Simulation summary

| formula | space group | method | remark | result | experiment |
|---|---|---|---|---|---|
| Eu2InSbO7 | No. 74 | r2SCAN | - | magnetic polarization J 0.96 T | - |
| rubidium ytterbium vanadium oxide (Rb3YbV2O8) | No. 164 | r2SCAN | - | CBM effective mass 47.00 m₀ | - |
| chalcopyrite CuInTe2 | - | PET-OMAD-S+D3(BJ) (machine-learned potential) | - | C44 25.82 GPa; VRH Poisson's ratio 0.353; vL (polycrystal) 3.530 km/s; polycrystalline transverse sound velocity 1.681 km/s; elastic-constant Debye temperature TD 184.0 K | Poisson's ratio 0.313, longitudinal speed of sound 3.516 km/s (polycrystal, 295 K, ultrasonic pulse-echo), transverse speed of sound 1.85 km/s (at room temperature, by ultrasonic pulse-echo, on a polycrystal), Debye temperature 195 K (chalcopyrite) |
| amorphous Te0.39Ga0.28Sb0.27Se0.06 | - | r2SCAN+rVV10 | a learned potential made the glass | harmonic vibrational heat capacity per unit mass at 500 K 0.231 J g⁻¹ K⁻¹; harmonic vibrational heat capacity per unit mass at 600 K 0.231 J g⁻¹ K⁻¹ | - |
| Ta2NbGe | Cmcm | r2SCAN | - | per-atom electron population of the occupied Ge(4p) states 3.0; occupied Ge 4p band center relative to the Fermi level -3.74 eV | - |
| Pd-Cu-Al compound Pd2CuAl3 | No. 123 | r2SCAN | - | nearest-neighbour bond length d(Cu–Al) 2.59 Å; nearest-neighbour bond length d(Pd–Al) 2.62 Å | - |
| Sc2Ti4Si3N3 | No. 15 | r2SCAN | - | CIELAB lightness 76; a* -1; b* 5; chroma (C*ab) 5 | - |
| Fm-3m HoTe(100) on Pmc21 ScAlN2(010) [wurtzite (10-10)] | - | r2SCAN+rVV10 with HSE06 band edges | this method failed a lab check: a barrier's change between two metals on one substrate; 4f levels left out | φBn 1.14 eV; φBp 3.06 eV | - |